Simulation summary

## NiAl5 (space group P4/mmm), (110) surface, 7.9 Å film
LDA results
remark: doubtful
D(E) averaged from about 0.2 eV below to about 0.2 eV above EF: 0.463 states/eV per atom

## AgIrO6Sr2 (100) surface (space group P-1, no. 2), terminated by O over O and O
r²SCAN results
Δz of surface O (positive away from the slab center): -0.44 Å

## AlBaSnZn2 (space group I4mm, no. 107)
GGA-PBEsol results
mean atomic volume: 23.3 Å³ per atom

## O4RhScZn (space group Imma, no. 74), absolute temperature 300 K
r²SCAN results
median mean free path of heat-carrying phonons: 140 nm
median vg of heat-carrying phonons: 3.1 km s⁻¹
median τ of heat-carrying phonons: 36 ps

## B12EuH12 (space group P31c, no. 159)
r²SCAN results
mean atomic volume: 9.6 Å³ per atom

## Mg4RhPt2Au (space group R-3m)
r²SCAN results
4d-projected electron count per Rh site in the occupied bands: 8.9
DOS-weighted average of E − EF over occupied Rh 4d states: -2.07 eV
5d-projected electron count per Pt site in the occupied bands: 9.4
DOS-weighted average of E − EF over occupied Pt 5d states: -3.40 eV
5d-projected electron count per Au site in the occupied bands: 9.8
DOS-weighted average of E − EF over occupied Au 5d states: -5.40 eV

## IrSiTa (space group F-43m, no. 216)
HSE06 results
computed minimum direct energy gap: 2.24 eV
density: 12.95 g/cm^3
E_compound − E_competing phases: 70 meV per atom

## Ac3AmCu2O8 (space group P4mm, no. 99)
r²SCAN results
formation energy per atom: -2.74 eV per atom

## ordered SrMg0.5Zn2.5 (space group Cmcm, no. 63)
r²SCAN results
formation energy per atom: -0.15 eV per atom

## BaO17Si5Y4 (space group P2_1/m, no. 11)
HSE06 results
computed bandgap energy: 6.65 eV

## CdFNa2O4P (space group Pnma, no. 62)
r²SCAN results
4d-projected electron count per Cd site in the occupied bands: 9.9
centre of gravity of the occupied Cd 4d states with respect to the top of the valence band: -6.08 eV
3p-projected electron count per P site in the occupied bands: 1.1
centre of gravity of the occupied P 3p states with respect to the top of the valence band: -4.63 eV
2p-projected electron count per O site in the occupied bands: 5.1
centre of gravity of the occupied O 2p states with respect to the top of the valence band: -2.48 eV

## Mg3BeS4 (space group P-43m)
HSEsol results
mean atomic volume: 20.0 Å³ per atom

## BiDyO6Sr2 (space group R-3, no. 148)
r²SCAN results
nearest-neighbour Bi–O distance: 2.10 Å
nearest-neighbour Dy–O distance: 2.23 Å
nearest-neighbour Sr–O distance: 2.51 Å

## calcium orthostannate (space group Pbam, no. 55)
r2SCAN+rVV10 results
net magnetic moment μ: 0.00 μB per atom

## AlCrMoO6 (space group P4_2nm, no. 102)
r2SCAN+U and HSE06 results
remark: signs depend on the cell's orientation
e15: -0.59 C/m²
e31: -0.32 C/m²
e33: -0.15 C/m²

## In3BiSe (space group P21/m)
r2SCAN+rVV10 results
formation energy per atom: -0.22 eV per atom

## NbF5 (space group Pmc21)
r2SCAN+rVV10 shifted to the HSE06 gap results
refractive index along the a axis at 589 nm: 1.53
refractive index n along [010] at λ = 589 nm: 1.53
refractive index along the c axis at 589 nm: 1.54

## ScMgRh (space group I4mm)
r²SCAN results
Sc 3d partial density of states at the Fermi level per eV per Sc atom: 0.31
Rh 4d partial density of states at the Fermi level per eV per Rh atom: 0.11

## Mo3S16Te6W8 (space group P321, no. 150)
r²SCAN results
computed EP at the smallest direct gap: 0.00 eV

## Au2HgSc3 (space group P4/mmm, no. 123)
HSE06 results
D(E) averaged from about 0.2 eV below to about 0.2 eV above EF: 0.452 states/eV per atom

## Cr3Si-type PtV3, (001) biaxial strain, ε∥ = +2.4%, ε⊥ = 0
r²SCAN results
lowest zone-center optical phonon frequency (negative if imaginary): 85.89 1/cm

## HfMoNiTi (space group P4mm, no. 99), fixed HfTiMoPd cell
r2SCAN+SOC results
D(E) averaged from about 0.2 eV below to about 0.2 eV above EF: 0.845 states/eV per atom
mean Fermi velocity ⟨vF⟩: 3.348 10⁵ m/s

## Nb3Ru (space group P4/mmm, no. 123)
r²SCAN results
in-plane ρλ product: 9.402 10⁻¹⁶ Ω m²
ρλ along the c-axis: 11.27 10⁻¹⁶ Ω m²

## Pd2ZrSn (space group P63/mmc)
r²SCAN results
unscreened Drude plasma frequency ħω_p: 3.80 eV
smallest principal value of unscreened ħω_p: 2.54 eV
lowest plasmon energy: 13.24 eV
percentage of solar radiation absorbed by an opaque slab: 50 %
visible light transmission (VLT) through a 10 nm film: 24 %
energy width ΔE of the hyperbolic window: 0.00 eV

## BaC2NiO6 (space group R-3m, no. 166)
LAK results
remark: not the ground state; doubtful: it includes the strain energy of another functional's geometry
formation energy per atom: -2.02 eV per atom

## CsLiPu2S4 (space group Cmcm, no. 63)
r2SCAN+rVV10 results
electric field gradient (EFG) Vzz at cesium nuclei: -4.68 ×10²¹ V/m²
cesium electric field gradient (EFG) asymmetry parameter: 0.69
Cs NQCC (absolute value): 0.388 MHz
highest pure quadrupole resonance frequency of cesium: 0.079 MHz
electric field gradient (EFG) Vzz at lithium nuclei: -0.072 ×10²¹ V/m²
lithium electric field gradient (EFG) asymmetry parameter: 0.50

## hafnium disulfide (space group P6_3/mmc, no. 194)
rev-vdW-DF2 results
mean atomic volume: 21.9 Å³ per atom

## LiGaSe2 (space group I-42d)
r2SCAN-L results
computed bandgap energy: 2.46 eV
lab value: band gap 3.3 eV (powder, diffuse reflectance)

## CdPd5 (space group Cmmm, no. 65)
r²SCAN results
net magnetic moment μ: 0.00 μB per atom

## ilmenite cadmium metastannate, electron carriers
r2SCAN+SOC results
thermoelectric power (TEP) at 900 K with doping of 1e+18 per cubic centimetre: -437 μV/K
thermoelectric power (TEP) at 900 K with doping of 1e+19 per cubic centimetre: -245 μV/K
thermoelectric power (TEP) at 900 K with doping of 1e+20 per cubic centimetre: -90 μV/K

## monoclinic zirconia (space group P2_1/c, no. 14), defect pair of an Al dopant on a Zr site and a Ca dopant on a Zr site (Al_Zr–Ca_Zr)
PBE0 results
remark: the host may rearrange around Al_Zr–Ca_Zr(0); the host may rearrange around Ca_Zr(0)
association energy for Al_Zr^0 + Ca_Zr^0 ⇌ (Al_Zr–Ca_Zr)^0 (positive means attraction): 1.24 eV

## B2LuO6Sc (space group R-3, no. 148)
r²SCAN results
mean atomic volume: 10.6 Å³ per atom